Computed values

Calculations on Ir4BiAs3 (space group No. 44) with DFT-r2SCAN yield a net moment of 0.0 μB/atom. With DFT-r2SCAN, we obtain for Y2ScOsC4 (space group No. 71) an energy of formation of -0.4 eV/atom. Calculations on ZrSiO4 (space group No. 13) (using the ZrTiO4 cell parameters) with LDA+U yield a theoretical smallest direct gap of 3.342 eV. Calculations on 2H-BaMnO3 (space group No. 194) with r²SCAN+U yield a net moment of 0.0 μB/atom. With DFT-r2SCAN, we obtain for AuCu3-type YPt3 a density of 16.28 g/cm³, an energy above competing phases of -78 meV/atom, a cohesive energy of 6.35 eV/atom and a states at Fermi level of 0.72 per eV per atom. With DFT-PBEsol, we obtain for CdO (space group Fm-3m) (at 6 GPa) a theoretical band gap of 0.0 eV. Experiment gives CdO (Fm-3m) at ambient pressure a band gap of 0.84 eV (100 K, thermoreflectance). With PBE+D3(BJ), we obtain for a two-dimensional crystal of TiSSe (space group No. 186) (4 layers thick) a cleavage energy of 0.5 J/m2. Calculations on double perovskite NaLa2RuO6 with DFT-r2SCAN yield a volume of 13 Å³/atom. Experiment gives it a volume of 13.24 Å³/atom (diffraction). Calculations on LiZnSb (space group P4/nmm) with SevenNet-0 (machine-learned potential) yield a shear modulus (Hill average) of 7.23 GPa, a Young's modulus (Hill average) of 20.24 GPa, an elastic constant C11 of 50.98 GPa, an elastic constant C12 of 21.88 GPa, an elastic constant C13 of 26.59 GPa and an elastic constant C33 of 51.66 GPa. Calculations on Sr3Pb5TeBr14 (space group No. 44) with HSE06+D3 yield an energy of formation of -1.5 eV/atom. Calculations on Li2Se (space group No. 136) with DFT (LDA) yield a depth of absorption at 30.4 nm by TDDFT of 674.6 nm, a depth of absorption at 58.4 nm by TDDFT of 44.2 nm, a reflectance at 30.4 nm by TDDFT of 0.04 %, a reflectance at 58.4 nm by TDDFT of 2.0 % and a depth of absorption at 30.4 nm over that at 58.4 nm of 15.3. With r²SCAN+rVV10, we obtain for Ge2S3 (space group No. 162) a density of 3.29 g/cm³, an energy above competing phases of 13 meV/atom and a cohesive energy of 3.82 eV/atom. Calculations on Ti2AgAl (space group No. 139) with PET-OMat-S (machine-learned potential) (remark: without LO-TO splitting) yield a top optical phonon of 302 cm-1. Calculations on LaY4Co4 (space group No. 71) with DFT-PBEsol yield a volume of 21 Å³/atom. Calculations on MgBeSe2 (space group No. 156) with LDA+SOC yield a mean electron mass of 0.21 m_e. Calculations on nickeline (NiAs) (space group No. 194) ((0001) plane strained biaxially by -1%) with revPBE yield a density of states within about 0.2 eV of the Fermi level of 0.607 states/eV per atom, an energy relative to the unstrained cell of 1.683 meV/atom and a mean in-plane stress, positive in tension of -1.927 GPa.